## Li2PbCeSe4 (P2/m)
hybrid DFT (HSE06) results
computed least direct gap: 1.01 eV
computed band gap with spin-orbit coupling: 0.78 eV
computed least direct gap with spin-orbit coupling: 0.87 eV

## LaUCl6 (P-6)
r²SCAN+U results
computed least direct gap: 1.86 eV
computed band gap with spin-orbit coupling: 1.60 eV

## tetragonal ordered Na$_{1.5}$Li$_{0.5}$Te (P$\bar{4}$m2, no. 115)
r²SCAN+rVV10 results
computed least direct gap: 2.82 eV
computed band gap with spin-orbit coupling: 2.59 eV

## monoclinic CdNiF$_5$ (C2/c, no. 15)
hybrid DFT (HSE06) results
computed least direct gap: 3.23 eV

## tetragonal Mg$_2$Cd$_3$TeS$_4$ (I$\bar{4}$m2, no. 119)
hybrid DFT (HSE06) results
computed least direct gap: 1.91 eV
computed band gap with spin-orbit coupling: 1.68 eV
computed least direct gap with spin-orbit coupling: 1.68 eV

## tetragonal RbPb$_2$Br$_5$ (I4/mcm, no. 140), geometry optimized at the r²SCAN+rVV10 level
an optimally tuned hybrid with spin-orbit coupling results
computed least direct gap: 4.23 eV
measured: optical gap = 3.51 eV (tetragonal layered, powder, optical absorption spectroscopy)

## monoclinic Tl2AcBiS4 (P2/m, monoclinic)
hybrid DFT (HSE06) results
computed least direct gap: 1.61 eV
computed band gap with spin-orbit coupling: 0.72 eV
computed least direct gap with spin-orbit coupling: 1.01 eV

## monoclinic Ag$_2$Cu$_3$F$_8$ (C2/m, no. 12)
hybrid DFT (HSE06) results
computed least direct gap: 3.67 eV

## monoclinic Li$_3$Tl$_2$NiO$_6$ (C2/m, no. 12)
r²SCAN+U results
computed least direct gap: 0.83 eV
computed band gap with spin-orbit coupling: 0.64 eV

## Ag2CdSnTe2Se2 (Fmm2)
hybrid DFT (HSE06) results
computed least direct gap: 0.41 eV

## rhombohedral Bi$_2$MgInO$_6$ (R3, no. 146)
hybrid DFT (HSE06) results
computed least direct gap: 1.12 eV
computed band gap with spin-orbit coupling: 0.85 eV

## MgCdTe2 (R3m)
hybrid DFT (HSE06) results
computed least direct gap: 2.22 eV
computed band gap with spin-orbit coupling: 1.93 eV

## triclinic V$_5$O$_9$ (P1, no. 1)
hybrid DFT (HSE06) results
computed least direct gap: 1.44 eV
measured: V5O9 (P-1): band gap = 0.2 eV

## antiperovskite Ca$_3$SbN
hybrid DFT (HSE06) results
computed least direct gap: 1.10 eV
density: 3.73 g/cm³
energy above competing phases: -144 meV/atom

## monoclinic La$_5$Ti$_4$O$_{15}$ (P2$_1$/c, no. 14)
r²SCAN+U results
computed least direct gap: 0.25 eV

## triclinic C$_{16}$H$_{16}$O$_3$ (P$\bar{1}$, no. 2)
hybrid DFT (HSE06) results
computed least direct gap: 4.52 eV
computed band gap with spin-orbit coupling: 4.49 eV